First-principles data

compound & symmetry & case & functional & remark & result & experimental value \\
\hline
PKU-5 (Al4B6O15) & - & Ni on Al's site, site 3a at 0 0 0 & r2SCAN with HSE06 band edges & - & donor level (0/+1) above E$_{v}$ 1.47 eV; donor level (0/+1) below E$_{c}$ 6.30 eV; acceptor level (−1/0) above E$_{v}$ 2.49 eV; acceptor level (−1/0) below E$_{c}$ 5.27 eV; double acceptor level (−2/−1) above E$_{v}$ 7.26 eV; double acceptor level (−2/−1) below E$_{c}$ 0.50 eV & - \\
Al$_{2}$Si$_{2}$O$_{7}$ & C2/c, monoclinic & Al self-interstitial & r2SCAN, against HSE06's band edges & - & donor energy level below the bottom of the conduction band 1.56 eV; energy of the defect's acceptor level (E$_{VBM}$ = 0) 5.78 eV; energy separation between the deepest defect level and the nearest band edge 2.37 eV & - \\
Ag$_{5}$AuF$_{4}$ & Cm, monoclinic & - & r2SCAN & - & Fröhlich electron-phonon coupling parameter for holes 3.38; E$_{bind}$ of the hole polaron 115 meV; mean energy of the longitudinal polar phonons 33 meV & - \\
GdY$_{3}$V$_{4}$O$_{16}$ & C222, orthorhombic & 300 K & r2SCAN & - & third-order force as a percentage of the second-order force for classical thermal displacements 13; four-phonon percentage of the total scattering rate of heat-carrying phonons 7; percentage contribution of tunneling to thermal conductivity 9 & - \\
lead monoxide (PbO) & Imm2, orthorhombic & - & r2SCAN+rVV10 & - & calculated smallest direct band-gap energy E$_{g}$,dir 1.79 eV; calculated band gap with SOC 1.35 eV & PbO (P4/nmm): smallest direct gap 2.84 eV (300 K, optical absorption); PbO (tetragonal, P4/nmm): band gap 1.9 eV (indirect) \\
SrNiGe2 & Cmcm & (010) surface, ending in Ge over Sr & r2SCAN & - & surface energy 1.15 J/m² & - \\
Sr2MgAu4In3 & C222 & Pt substituting for Au (site 1 of 3), 1 in 12 & r2SCAN & - & near-Fermi-level density of states (DOS, window half-width ≈ 0.4 eV) 0.465 states/eV per atom & - \\
SrHg$_{3}$Ti$_{4}$O$_{12}$ & Im$\bar{3}$, cubic & - & DD-r2SCANH with spin-orbit coupling & - & calculated energy gap 3.03 eV & - \\
ScHf$_{5}$Zn$_{6}$ & Immm, orthorhombic & - & r2SCAN & - & volume per atom 17.7 A^3/atom & - \\
ScMo$_{2}$O$_{6}$ & P2$_{1}$, monoclinic & - & Boltzmann equation in the hybrid HSE06 & - & off-diagonal share of the lattice thermal conductivity at 300 K in an HSE06 BTE calculation 6.57 %; avg. phonon linewidth/frequency (300 K, BTE, HSE06) 1.90 % & - \\
SrIn2SnO6 & R-3 & at 300 K & r2SCAN & - & a-axis lattice thermal conductivity of a single 100 nm grain 6.3 W/(m·K); κ$_{L}$ along b in a single 100 nm grain 6.3 W/(m·K); phonon thermal conductivity in the c direction inside one 100 nm grain 2.8 W/(m·K) & - \\
Ba$_{3}$Ga$_{2}$Sn$_{4}$ & C2/m, monoclinic & - & r2SCAN & - & gallium electric field gradient (V$_{zz}$) -3.42 ×10²¹ V/m²; asymmetry parameter of the electric field gradient at Ga 0.99; size of the Ga NMR quadrupolar coupling C$_{Q}$ 14.1 MHz; maximum gallium nuclear quadrupole resonance (NQR) frequency 8.14 MHz & - \\
La$_{3}$CrS$_{6}$ & Pnnm, orthorhombic & - & r2SCAN & - & spin splitting between the valence band edges 0.05 eV; E$_{CBM}$(opposite spin) − E$_{CBM}$ 0.27 eV & - \\
Ca2Pt3Al & R-3m & - & r2SCAN & metallic, and in good metals electrons carry most of the heat & bulk modulus divided by modulus of rigidity 2.20; compressional wave velocity 4.40 km/s; transverse wave speed c$_{T}$ 2.34 km/s; average sound velocity 2.61 km/s; characteristic Debye temperature Θ 294 K; κ$_{L}$,min 0.72 W/(m·K) & - \\
YNi$_{3}$Zn$_{2}$ & P6/mmm, hexagonal & - & HSE06 & - & calculated energy gap 0.00 eV & - \\
ordered LaGe$_{0.25}$Si$_{0.75}$ & Pmm2, orthorhombic & (001)-plane biaxial strain: -1.5% & PET-MAD-S 1.6 (machine-learned potential) & - & E$_{strain}$ 4.633 meV per atom; average of the two in-plane principal stresses (tension taken as positive) -1.950 GPa & - \\
Ca$_{2}$MgNi$_{2}$(100) surface & Immm, orthorhombic & 10.3 Å thick & OFR2 & doubtful & near-Fermi-level density of states (DOS, window half-width ≈ 0.2 eV) 0.505 states/eV per atom & - \\
CoPtCu & P4/nmm, tetragonal & - & r2SCAN & - & ε$_{2}$^inter(0.5 eV) 58; ε$_{2}$^inter(0.75 eV) 49; ε$_{2}$^inter(1 eV) 42; ε$_{2}$^inter(1.25 eV) 41; ε$_{2}$^inter(1.5 eV) 34; ε$_{2}$^inter(2 eV) 23 & - \\
Co$_{2}$WGe$_{3}$ & P$\bar{4}$m2, tetragonal & fixed Co$_{2}$WSi$_{3}$ cell & MACE-MPA-0 (machine-learned potential) & - & Hill-averaged shear modulus G$_{H}$ 59.50 GPa; VRH-averaged elastic modulus E 166.3 GPa; elastic stiffness coefficient c$_{11}$ 348.2 GPa; elastic stiffness coefficient c$_{12}$ 230.6 GPa; elastic stiffness coefficient c$_{13}$ 225.5 GPa; elastic stiffness coefficient c$_{33}$ 387.5 GPa & - \\
La$_{7}$AgMn$_{8}$O$_{23}$ & Amm2, orthorhombic & - & HSE06 & - & calculated E$_{g}$ (one spin channel) 4.04 eV & - \\
ordered Al$_{0.2}$Ga$_{0.8}$N & I4/m, tetragonal & - & PBEsol & without LO-TO splitting & highest phonon wavenumber at q = 0 (without LO–TO splitting) 599 cm⁻¹ & - \\
AgAu4Zn10 & R-3m & - & r2SCAN & - & ε$_{2}$^inter(3 eV) 9.1; ε$_{2}$^inter(5 eV) 2.8 & - \\
Fe$_{3}$PtPdNi$_{7}$ & Pmmm, orthorhombic & under +3.6% shear between [010] and [001] & r2SCAN & - & mean distance to the closest neighbouring atom 2.462 angstrom; d$_{min}$(Pd–first shell) 2.594 angstrom; longest Pd–X distance (X = first-shell neighbor) 2.711 angstrom & - \\
TlSrF$_{5}$ & C2/c, monoclinic & - & r2SCAN & - & electron effective mass for density of states calculations 0.76 m0; effective density of states for electrons at T = 300 K 1.7e+19 cm⁻³; E$_{CB2}$ − E$_{CB1}$ 1.46 eV; hole effective mass 1.8 m0; hole density-of-states effective mass 6.3 m0; valence-band effective DOS at 300 K 4e+20 cm⁻³ & - \\